First-principles data

L12 ZnPt₃
functional: PBEsol
lowest optical phonon frequency at Γ (imaginary shown as negative): 112.0 cm⁻¹
directionally averaged linear coefficient of thermal expansion (CTE) at 300 K: 9.732 ×10⁻⁶ K⁻¹
mean Gruneisen parameter ⟨γ⟩ (300 K): 2.570
isobaric heat capacity Cp at T = 300 K: 100.80 J/(mol K)
entropy at 298.15 K: 158.16 J/(mol K)

cubic TiNi₂Sn in Fm-3m, cubic, at 8 GPa
functional: PET-OMAD-S (machine-learned potential)
lowest optical phonon frequency at Γ (imaginary shown as negative): 138.9 cm⁻¹
directionally averaged linear coefficient of thermal expansion (CTE) at 300 K: 14.29 ×10⁻⁶ K⁻¹
mean Gruneisen parameter ⟨γ⟩ (300 K): 2.840
isobaric heat capacity Cp at T = 300 K: 97.36 J/(mol K)
entropy at 298.15 K: 138.64 J/(mol K)
experiment: TiNi2Sn (cubic full Heusler, Fm-3m) at ambient pressure: linear thermal expansion coefficient 13.3 10⁻⁶/K (295 K, dilatometry)

cubic osmium diselenide (OsSe2) in Pa-3, cubic
functional: PET-OMAD-S (machine-learned potential)
lowest optical phonon frequency at Γ (imaginary shown as negative): 111.6 cm⁻¹
directionally averaged linear coefficient of thermal expansion (CTE) at 300 K: 7.864 ×10⁻⁶ K⁻¹
mean Gruneisen parameter ⟨γ⟩ (300 K): 1.704
isobaric heat capacity Cp at T = 300 K: 70.32 J/(mol K)
entropy at 298.15 K: 88.17 J/(mol K)

Cr3Si-type V₃Pt
functional: PBEsol
lowest optical phonon frequency at Γ (imaginary shown as negative): 92.48 cm⁻¹
directionally averaged linear coefficient of thermal expansion (CTE) at 300 K: 6.947 ×10⁻⁶ K⁻¹
mean Gruneisen parameter ⟨γ⟩ (300 K): 1.705
isobaric heat capacity Cp at T = 300 K: 96.44 J/(mol K)
entropy at 298.15 K: 117.24 J/(mol K)

orthorhombic VAlB in Cmcm, orthorhombic
functional: PET-OMAD-S (machine-learned potential)
lowest optical phonon frequency at Γ (imaginary shown as negative): 246.8 cm⁻¹
directionally averaged linear coefficient of thermal expansion (CTE) at 300 K: 6.770 ×10⁻⁶ K⁻¹
mean Gruneisen parameter ⟨γ⟩ (300 K): 1.318
isobaric heat capacity Cp at T = 300 K: 54.36 J/(mol K)
entropy at 298.15 K: 42.24 J/(mol K)

YNiSb in F-43m
functional: PET-OMAD-S (machine-learned potential)
lowest optical phonon frequency at Γ (imaginary shown as negative): 168.1 cm⁻¹
directionally averaged linear coefficient of thermal expansion (CTE) at 300 K: 10.64 ×10⁻⁶ K⁻¹
mean Gruneisen parameter ⟨γ⟩ (300 K): 1.601
isobaric heat capacity Cp at T = 300 K: 72.45 J/(mol K)
entropy at 298.15 K: 103.47 J/(mol K)

tetragonal Cd₂ZnSe₃ in I-4m2, tetragonal
functional: PET-OMAD-S (machine-learned potential)
lowest optical phonon frequency at Γ (imaginary shown as negative): 41.49 cm⁻¹
directionally averaged linear coefficient of thermal expansion (CTE) at 300 K: 6.026 ×10⁻⁶ K⁻¹
mean Gruneisen parameter ⟨γ⟩ (300 K): 0.645
isobaric heat capacity Cp at T = 300 K: 144.24 J/(mol K)
entropy at 298.15 K: 245.64 J/(mol K)

cubic perovskite CsCdF3 in Pm-3m
functional: PBE
lowest optical phonon frequency at Γ (imaginary shown as negative): 73.27 cm⁻¹
directionally averaged linear coefficient of thermal expansion (CTE) at 300 K: 17.26 ×10⁻⁶ K⁻¹
mean Gruneisen parameter ⟨γ⟩ (300 K): 1.338
isobaric heat capacity Cp at T = 300 K: 119.65 J/(mol K)
entropy at 298.15 K: 188.40 J/(mol K)

theta-Al2Cu in I4/mcm, at 6 GPa
functional: PET-OMAD-S (machine-learned potential)
lowest optical phonon frequency at Γ (imaginary shown as negative): 145.0 cm⁻¹
directionally averaged linear coefficient of thermal expansion (CTE) at 300 K: 12.92 ×10⁻⁶ K⁻¹
basal-plane linear expansion coefficient α⊥ at 300 K: 12.19 ×10⁻⁶ K⁻¹
linear thermal expansivity along c at 300 K: 14.38 ×10⁻⁶ K⁻¹
mean Gruneisen parameter ⟨γ⟩ (300 K): 1.835
isobaric heat capacity Cp at T = 300 K: 69.24 J/(mol K)
experiment: Al2Cu (I4/mcm) at ambient pressure: linear thermal expansion coefficient 16.1 10⁻⁶/K, heat capacity 73.56 J/(mol K) (290 to 373 K, mean over 17-100 C)

rhombohedral ordered Mg₀.₅Zn₀.₅Se in R3m, rhombohedral
functional: PBEsol
lowest optical phonon frequency at Γ (imaginary shown as negative): 50.76 cm⁻¹
⟨ε∞⟩: 6.013
directionally averaged linear coefficient of thermal expansion (CTE) at 300 K: 6.278 ×10⁻⁶ K⁻¹
mean Gruneisen parameter ⟨γ⟩ (300 K): 0.650
isobaric heat capacity Cp at T = 300 K: 46.78 J/(mol K)
entropy at 298.15 K: 69.34 J/(mol K)

wurtzite boron monoarsenide (BAs)
functional: PET-OMAD-S (machine-learned potential)
lowest optical phonon frequency at Γ (imaginary shown as negative): 114.0 cm⁻¹
directionally averaged linear coefficient of thermal expansion (CTE) at 300 K: 1.062 ×10⁻⁶ K⁻¹
basal-plane linear expansion coefficient α⊥ at 300 K: 1.053 ×10⁻⁶ K⁻¹
linear thermal expansivity along c at 300 K: 1.080 ×10⁻⁶ K⁻¹
mean Gruneisen parameter ⟨γ⟩ (300 K): 0.212
isobaric heat capacity Cp at T = 300 K: 34.84 J/(mol K)
experiment: BAs (F-43m): Grüneisen parameter 0.82 (295 K, from measured expansion), heat capacity 32.382 J/(mol K) (298.15 K); BAs (zinc blende, F-43m): linear thermal expansion coefficient 3.6 10⁻⁶/K (300 K, single-crystal XRD plus neutron powder diffraction), linear thermal expansion coefficient 3.85 10⁻⁶/K (298 K, temperature-dependent X-ray diffraction), linear thermal expansion coefficient 4.2 10⁻⁶/K (300 to 773 K, powder XRD)

cubic Li₂RhIn in F-43m, cubic
functional: PBEsol
lowest optical phonon frequency at Γ (imaginary shown as negative): 165.3 cm⁻¹
directionally averaged linear coefficient of thermal expansion (CTE) at 300 K: 14.42 ×10⁻⁶ K⁻¹
mean Gruneisen parameter ⟨γ⟩ (300 K): 1.399
isobaric heat capacity Cp at T = 300 K: 91.00 J/(mol K)
entropy at 298.15 K: 115.76 J/(mol K)